1. monoclinic Cu<sub>2</sub>B<sub>2</sub>SeS<sub>3</sub> (space group #5): DFT (r2SCAN) highest polar longitudinal frequency 669 cm-1
2. hexagonal Ca<sub>3</sub>AlN<sub>3</sub> (space group #176): r²SCAN shifted to the HSE06 gap refractive index at 589 nm (across c) 2.70, refractive index at 589 nm (along c) 2.36
3. monoclinic ZnSc<sub>2</sub>O<sub>4</sub> (space group #12): r²SCANh (remark: without LO-TO splitting) highest zone-center phonon frequency 726 cm⁻¹
4. monoclinic La<sub>2</sub>CoGe<sub>2</sub> (space group #12): DFT (r2SCAN) (remark: metallic, and in good metals electrons carry most of the heat) bulk over shear modulus 1.63, longitudinal sound speed 4.25 km/s, transverse sound speed 2.47 km/s, mean sound speed 2.74 km/s, Debye temperature 283 K, minimum lattice thermal conductivity 0.62 W/(m K)
5. orthorhombic ordered Ta<sub>0.125</sub>Nb<sub>0.875</sub> (space group #71): DFT-PBEsol (remark: without LO-TO splitting) highest zone-center phonon frequency 215 cm⁻¹
6. tetragonal Cu<sub>2</sub>MgSnTe<sub>4</sub> (space group #121), Sb<sub>Sn</sub> defect: r²SCAN+rVV10 with HSE06 band edges transition level above valence band (+1/0) 0.41 eV, transition level below conduction band (+1/0) 0.52 eV, transition level above valence band (0/-1) 0.84 eV, transition level below conduction band (0/-1) 0.09 eV
7. trigonal Hf<sub>2</sub>Mn<sub>4</sub>Al<sub>3</sub> (space group #164): PET-OMat-S (machine-learned potential) (remark: without LO-TO splitting) highest zone-center phonon frequency 342 cm⁻¹
8. orthorhombic La<sub>3</sub>CuZn<sub>2</sub> (space group #65): DFT (r2SCAN) mean Bader charge (La) 1.15 e, mean Bader charge (Cu) -1.28 e, mean Bader charge (Zn) -1.08 e
9. tetragonal Rb<sub>3</sub>VCl<sub>7</sub> (space group #127): r²SCAN+U+rVV10 electron mass (in the ab plane) 3.0 m_e, electron mass (along c) 1.1 m_e
10. Magnéli phase V<sub>8</sub>O<sub>15</sub>, (011) surface plane, terminated by O over O and 2 O: DFT (r2SCAN) outer atoms move out from slab middle (O) -0.03 Å
11. cubic ordered Mg<sub>0.125</sub>Cd<sub>0.875</sub>Te (space group #216), Cd<sub>Te</sub> defect, Wyckoff 16e, x = 0.62, y = 0.62, z = 0.62: r²SCAN+rVV10 with HSE06 band edges zero phonon line (hole capture at charge +1) 0.95 eV, relaxation energy (hole capture at charge +1) 0.29 eV, mean phonon energy (hole capture at charge +1) 12 meV, classical barrier to nonradiative capture (hole capture at charge +1) 0.37 eV, emission peak if radiative (hole capture at charge +1) 0.66 eV, emission width at 300 K (hole capture at charge +1) 0.29 eV
12. cubic RaCl<sub>2</sub> (space group #225): r²SCAN+rVV10 shifted to the HSE06 gap onset of direct absorption at 10 per μm 7.32 eV, direct absorption at 589 nm 0.00 per μm, efficiency of an ideal solar cell 0.5 μm thick by direct absorption 0.0 %
13. Fe2MnAl (space group P4/mmm): DFT (r2SCAN) field gradient Vzz (Al) -0.17 ×10²¹ V/m², field gradient's asymmetry (Al) 0.00, quadrupole coupling size (Al) 0.588 MHz, highest NQR line (Al) 0.177 MHz
14. tetragonal Ca<sub>2</sub>NiIr<sub>3</sub>Ge<sub>4</sub> (space group #115): DFT (r2SCAN) sizes of spin moments (with spin-orbit coupling, Ni) 0.24 μB, net spin moment (with spin-orbit coupling) 0.26 μB per formula unit
15. rhombohedral Y<sub>8</sub>PtSb<sub>3</sub>Te<sub>4</sub> (space group #166): r²SCAN+rVV10 plasma frequency 2.29 eV, rms Fermi velocity 3.96 ×10⁵ m/s, resistivity times mean free path 41.4 ×10⁻¹⁶ Ω m², lowest plasma frequency 2.26 eV, highest plasma frequency 2.35 eV, resistivity times mean free path along best axis 38.8 ×10⁻¹⁶ Ω m²
16. orthorhombic Nb<sub>3</sub>B<sub>4</sub> (space group #71), -2.4% equibiaxial strain in (100), other strain components zero: DFT-PBEsol density of states within about 0.2 eV of the Fermi level 0.270 states/eV per atom, energy relative to the unstrained cell 28.04 meV/atom, mean in-plane stress, positive in tension -19.30 GPa
17. hexagonal SrMg<sub>2</sub>Pd<sub>3</sub> (space group #191): DFT (r2SCAN) colour CIELAB (L*) 81, colour CIELAB (a*) 8, colour CIELAB (b*) 3, colour CIELAB (C*) 8
18. film of CuAu-type NbIr(110) on tetragonal SmSF(001): r²SCAN+rVV10 shortest distance across 2.41 Å, interface dipole -0.497 eV
19. cubic Cs<sub>2</sub>AgBiBr<sub>6</sub>, at a pressure of 4.5 GPa: DFT-PBEsol calculated smallest direct gap 2.258 eV [observed: Cs2AgBiBr6 (Fm-3m): smallest direct gap 2.5 eV (film, optical absorption)]
20. trigonal Ca<sub>2</sub>Bi<sub>2</sub>Se<sub>5</sub> (space group #164), Va<sub>Bi</sub> defect, growth conditions giving the lowest defect formation energy: r²SCAN+rVV10 with HSE06 band edges (remark: further charges may be stable) formation energy with Fermi level in mid gap 1.22 eV
21. orthorhombic Ca<sub>4</sub>Pd<sub>2</sub>CuAgP<sub>4</sub> (space group #44): PET-OMat-S (machine-learned potential) formation energy -0.91 eV per atom
22. tetragonal Cs<sub>2</sub>ZnF<sub>5</sub> (space group #123), biaxially strained by -2% in the (001) plane: hybrid DFT (HSE06) (remark: doubtful: the average over energy may be far from the value at the Fermi level itself, and can even change the other way) density of states within about 0.2 eV of the Fermi level 0.635 states/eV per atom
23. CuAlS2 (space group P-4m2), at 6 GPa: hybrid DFT (HSE06) calculated smallest direct gap 3.102 eV [observed: CuAlS2 (chalcopyrite, I-42d) at ambient pressure: band gap 3.5 eV (298 K)]
24. thortveitite (Sc<sub>2</sub>Si<sub>2</sub>O<sub>7</sub>) (space group #12): DFT (r2SCAN) net magnetic moment 0.00 μB per atom
25. monoclinic Tl<sub>3</sub>VBr<sub>6</sub> (space group #14): r²SCAN+U+rVV10 site moments (V) 1.86 μB
26. Al2CTe (space group I-42d), (101) surface: r²SCAN+rVV10 surface energy 1.17 J/m²
27. monoclinic C<sub>18</sub>H<sub>14</sub>O<sub>4</sub>S<sub>3</sub> (space group #4): r²SCAN+rVV10 electrons per atom (filled shells, S 3p) 2.4, band centre from the valence band top (filled shells, S 3p) -4.96 eV
28. orthorhombic K<sub>2</sub>ZnH<sub>2</sub>O (space group #63): DFT (r2SCAN) net magnetic moment 0.00 μB per atom
29. CaTa2O6 (space group Pnma), neutral Ca vacancy, Ca-rich: DFT (r2SCAN) formation energy 11.46 eV
30. cubic V<sub>2</sub>ReCo (space group #225): DFT (r2SCAN) volume 13.0 Å³ per atom
31. tetragonal Zr<sub>2</sub>AgIn (space group #139): DFT (r2SCAN) electrons per atom (filled shells, In 5p) 2.6, band centre from the Fermi level (filled shells, In 5p) -2.39 eV
32. hexagonal CaCuSi (space group #194): DFT (r2SCAN) mean Bader charge (Ca) 1.42 e, mean Bader charge (Cu) -0.66 e, mean Bader charge (Si) -0.77 e